| Compound | Space group | System | measured | Theory | Remark | Result |
|---|---|---|---|---|---|---|
| La3Cr2CmV2O12 | Pmm2 | - | - | r²SCAN+U | - | M_tot 0.00 μB per formula unit |
| cubic Os3Sn7 | Im-3m, No. 229 | - | - | r2SCAN meta-GGA | - | unscreened free-carrier plasma energy ħω_p 2.58 eV; energy of the lowest-lying plasmon 16.95 eV; percentage of solar radiation absorbed by an opaque slab 52 %; daylight transmission at 10 nm thickness 39 %; interband ε_2 averaged over 800–2500 nm 29 |
| tetragonal YCoPdGe2 | I-4m2, No. 119 | - | - | r2SCAN meta-GGA | - | plasma energy 3.53 eV; rms Fermi velocity ⟨v_F²⟩^(1/2) 4.72 ×10⁵ m/s; figure of merit ρ_0λ 19.4 ×10⁻¹⁶ Ω m²; lowest Drude plasma frequency 2.87 eV; highest plasma frequency ω_p in any direction 4.58 eV; figure of merit ρλ along the optimal transport axis 12.3 ×10⁻¹⁶ Ω m² |
| PbAu2S4 | I41/a | - | - | r²SCAN shifted to the HSE06 gap | - | calculated absorption edge offset above E_g 0.42 eV; photon energy at which the direct absorption coefficient reaches 10 μm⁻¹ 1.80 eV; direct absorption coefficient at 589 nm 13 per μm; theoretical maximum power conversion efficiency of a 0.5 μm thick solar cell from direct absorption 15.8 % |
| tetragonal Lu3HfPt4Sn4 | I-42m, No. 121 | (102)-oriented surface | - | r2SCAN meta-GGA | - | electron work function 3.97 eV |
| tetragonal Ca8Bi5Te | I-4, No. 82 | - | - | r²SCAN+rVV10 | - | average Ca Bader charge 1.38 e; average Bi Bader charge -1.89 e; average Te Bader charge -1.56 e |
| CsCl-type CoAl | - | - | Young's modulus 294 GPa (B2) | OFR2 | - | polycrystalline shear modulus G 134 GPa; orientation-averaged Young's modulus 329 GPa; polycrystalline Poisson's ratio ν 0.223; elastic stiffness constant C11 337 GPa; elastic stiffness constant C12 129 GPa; elastic stiffness constant C13 129 GPa |
| monoclinic NaGaNpO5 | C2/c, No. 15 | - | - | r2SCAN meta-GGA | - | volume 14.3 A^3/atom |
| monoclinic Ca4O3F2 | C2/m, No. 12 | p-type conduction | - | r²SCAN + spin-orbit coupling | - | absolute Seebeck coefficient S(T = 300 K) at doping level N = 1e+18 cm⁻³ 668 uV/K; absolute Seebeck coefficient S(T = 300 K) at doping level N = 1e+19 cm⁻³ 470 uV/K; absolute Seebeck coefficient S(T = 300 K) at doping level N = 1e+20 cm⁻³ 276 uV/K; absolute Seebeck coefficient S(T = 300 K) at doping level N = 1e+21 cm⁻³ 118 uV/K |
| tetragonal Fe2PtGe | P4/mmm, No. 123 | - | - | r²SCAN + spin-orbit coupling | - | MCA constant 12.6 MJ/m³; magnetocrystalline anisotropy (MCA) 2.1 meV per magnetic atom; anisotropy field B_a 26 T; magnetic hardness parameter 3.23; upper bound on (BH)_max 302 kJ/m³; spin magnetization μ₀M 1.23 T |
| non-crystalline SiO2 | - | N_{O} | - | HSE06 hybrid DFT | this method missed its lab check; a learned potential made the glass; HSE06 spreads holes too much in silica; often inside a band | standard deviation over sites of the vertical charge transition level above the VBM, charge 0 to +1 0.10 eV |
| C15H12N4O2 | P-1 | - | - | r²SCAN+rVV10 | - | formation enthalpy -0.12 eV atom⁻¹ |
| triclinic C10Br22 | P-1, No. 2 | - | - | r²SCAN+D3(BJ) | doubtful: the cells may differ in a second way, such as a distortion that only some of them made, so their differences needn't come from the stated change; without LO-TO splitting | highest-frequency Γ mode without LO–TO splitting 1562 1/cm |
| monoclinic SbSe2 | C2/m, No. 12 | free-standing 2D crystal, layer count 2 | - | rVV10 | - | cleavage energy E_cl 0.50 J m⁻² |
| monoclinic CdSe2O5 | C2/c, No. 15 | p-type conduction | - | HSE06 + spin-orbit coupling | - | absolute Seebeck coefficient S(T = 300 K) at doping level N = 1e+18 cm⁻³ 689 uV/K; absolute Seebeck coefficient S(T = 300 K) at doping level N = 1e+19 cm⁻³ 491 uV/K; absolute Seebeck coefficient S(T = 300 K) at doping level N = 1e+20 cm⁻³ 296 uV/K; absolute Seebeck coefficient S(T = 300 K) at doping level N = 1e+21 cm⁻³ 117 uV/K |
| tetragonal CrNi5Rh2 | I4/mmm, No. 139 | - | - | r2SCAN meta-GGA | - | magnetization 0.055 T; spin polarisation at the Fermi level -69 % |
| AuGeAs2 | C2/m | +1.5% biaxial strain in the (010) plane | - | GGA-PBEsol | - | lowest Γ-point phonon frequency excluding acoustic modes (imaginary reported as negative) 44.61 1/cm |
| NbVCP | P63mc | - | - | r2SCAN meta-GGA | - | size of the V NMR quadrupolar coupling C_Q 0.337 MHz; highest pure quadrupole resonance frequency of vanadium 0.072 MHz; zz component of the C electric-field-gradient tensor in its principal axis system 0.46 ×10²¹ V/m²; quadrupole asymmetry parameter for carbon 0.00; zz component of the P electric-field-gradient tensor in its principal axis system -2.15 ×10²¹ V/m²; quadrupole asymmetry parameter for phosphorus 0.00 |
| Y11Rh4Ga9 | Cmmm | - | - | r2SCAN meta-GGA | - | formation enthalpy -0.77 eV atom⁻¹ |
| TbTaO4 | C2/c | at 600 K | - | r2SCAN meta-GGA | - | cubic-to-harmonic force ratio in percent at classical thermal displacements 20; percent 4-phonon contribution to τ⁻¹ of heat-carrying phonons 10; percentage of lattice thermal conductivity from wave-like tunnelling 18 |
| triclinic Ho2Zn(SO4)2(TeO3)2 | P-1, No. 2 | - | - | r2SCAN meta-GGA | - | m_e* 2.70 m0 |
| Sc2Pd5Au5 | C2/m | - | - | r2SCAN meta-GGA | - | electronic density of states at the Fermi level N(E_F) 0.30 per eV per atom |
| orthorhombic CdSiAsP | I212121, No. 24 | P_{As}, growth conditions giving the lowest defect formation energy | - | r²SCAN with HSE06 band edges | - | formation energy (E_F = E_g/2) -0.04 eV |
| Ca4Y4Mn2Fe2GaZr3O24 | Cc | - | - | r2SCAN meta-GGA | - | volume 11.7 A^3/atom |
| TaTeBr9 | P21/m | - | - | r²SCAN+rVV10 | - | m* of holes at 13° from the c-axis 1.8 m0; hole effective mass m_h* at 13° from the (100) normal 3.4 m0; hole eff. mass (b direction) 4.5 m0 |
| rhombohedral Ga27As25N2 | R3m, No. 160 | - | - | r2SCAN meta-GGA | - | formation enthalpy -0.41 eV atom⁻¹ |
| orthorhombic PtSn | Pnma, No. 62 | - | PtSn (P63/mmc): volume 19.81 Å³/atom (diffraction) | r2SCAN meta-GGA | - | volume 19.6 A^3/atom |
| orthorhombic HfO2 | Pca21, No. 29 | (110)-oriented surface, top layer 2 O, then O, from the bulk band edges | HfO2 (phase not stated): surface electron affinity 2.5 eV | HSE06 hybrid DFT | - | surface electron affinity χ 0.94 eV |
| trigonal Y6GaBi2 | P31m, No. 157 | - | - | HSE06 hybrid DFT | - | electronic DOS in a window of about ±0.4 eV centered on the Fermi energy 0.996 states/eV per atom |
| La2YSi2 | P4/mbm | - | - | r2SCAN meta-GGA | - | bulk elastic modulus 67 GPa |
| MgSnN2 | I-42d | - | - | r2SCAN meta-GGA | - | ordinary refractive index 2.350; refractive index n_c (E ∥ c) 2.430 |
| Ca2AlVO5 | Cm | - | - | r²SCAN+U | - | bulk elastic modulus 144 GPa |